a learned potential, harmonic, at constant volume, on a structure that the potential relaxed and DFT didn't gives K2Cu9Se8 (space group No. 12) (element: K) a harmonic vibrational heat capacity at T = 298 K using a machine-learning force field (MLFF) of 454 J/(mol K).
r2SCAN, harmonic gives PdAg15H2 (space group I4/mmm) (element: H) a ratio of upper to lower edge energy of the lowest-energy phonon gap with the r2SCAN meta-GGA (taken as 1 if gapless) of 1.9, a r2SCAN ZPE of 31.8 meV/atom, a S_vib(298 K, r2SCAN) of 718 J/(mol K), a r2SCAN H-projected mean phonon frequency ⟨ω⟩ of 702 cm-1, a r²SCAN average force constant of hydrogen of 40 N/m and a r2SCAN rms vibrational amplitude of H per Cartesian direction at 0 K of 0.1824 angstrom.
PBEsol, harmonic, at constant volume gives NbZn2 (space group No. 227) (element: Zn) a harmonic lattice specific heat at 298 K computed with the PBEsol functional of 70.2 J/(mol K).
Experiment gives CuGaO2 (R-3m) a standard entropy of 83.3 J/(mol K) (298 K). GGA-PBEsol gives 3R-copper(I) gallium oxide (CuGaO2) a directionally averaged linear coefficient of thermal expansion (CTE) at room temperature of 6.660 ppm/°C, a Grüneisen constant γ at room temperature of 1.068, a heat capacity at constant pressure (300 K) of 78.20 J/(mol K) and an entropy (298.15 K) of 83.52 J/(mol K).
GGA-PBEsol predicts that K2IBr (space group P4/mmm) has a directionally averaged linear coefficient of thermal expansion (CTE) at room temperature of 44.58 ppm/°C, a Grüneisen constant γ at room temperature of 1.736, a heat capacity at constant pressure (300 K) of 105.24 J/(mol K) and an entropy (298.15 K) of 207.76 J/(mol K).
PBEsol, harmonic, at constant volume gives GdNiZnGa3 (space group No. 63) a harmonic lattice specific heat at 298 K computed with the PBEsol functional of 142.8 J/(mol K).
In experiments on Sn (I41/amd), the Sommerfeld coefficient is 1.78 mJ/(mol K²) (from the heat capacity). PBEsol with spin-orbit coupling, with the coupling to phonons predicts that beta-elemental tin (mu star: 0.09) has a Sommerfeld coefficient γ with spin-orbit coupling of 1.93 mJ/(mol K²).
Experimentally, Ni3Ga (Cu3Au type, Pm-3m) has a Sommerfeld coefficient of 24 mJ/(mol K²). PBEsol+DMFT at 600 K with a fixed double counting predicts that gamma′-Ni3Ga (double counting: fixed, kelvin: 600) has a magnetic-ion share of the DMFT DOS at the gap edge where that share is smaller (0 if gapless or if a wide band sets the gap) of 0.0 % and an electronic heat capacity coefficient by DMFT of 22.0 mJ/(mol K²).
PBEsol, quasi-harmonic to first order, at constant pressure, with the electrons' part, if any predicts that LaRu2Si2 (space group No. 139) has a C_p at room temperature (PBEsol) of 113.5 J/(mol K).
Experiment gives NbN (phase not stated) a Sommerfeld coefficient of 2.6 mJ/(mol K²) (low-temperature specific heat). PBEsol with the coupling to phonons predicts that δ′-NbN (space group P63/mmc) has a linear specific heat coefficient of 1.11 mJ/(mol K²).
PBEsol, harmonic predicts that YScPdCu (space group P4/nmm) has a PBEsol first phonon gap edge ratio (upper/lower, 1 if gapless) of 1, a PBEsol zero-point energy of 22.9 meV/atom and a S_vib (298 K, PBEsol) of 164.0 J/(mol K).
When KCl (Fm-3m) is measured, the linear thermal expansion coefficient is 36 10⁻⁶/K (293 to 333 K), the Grüneisen parameter is 1.4 (rock salt, single crystal, 295 K, ultrasonic pulse), the heat capacity is 51.3 J/(mol K) (298.15 K, evaluated compilation) and the standard entropy is 82.68 J/(mol K) (298 K). GGA-PBE gives rock-salt KCl (space group Fm-3m) a directionally averaged linear coefficient of thermal expansion (CTE) at room temperature of 39.38 ppm/°C, a Grüneisen constant γ at room temperature of 1.592, a heat capacity at constant pressure (300 K) of 51.42 J/(mol K) and an entropy (298.15 K) of 85.04 J/(mol K).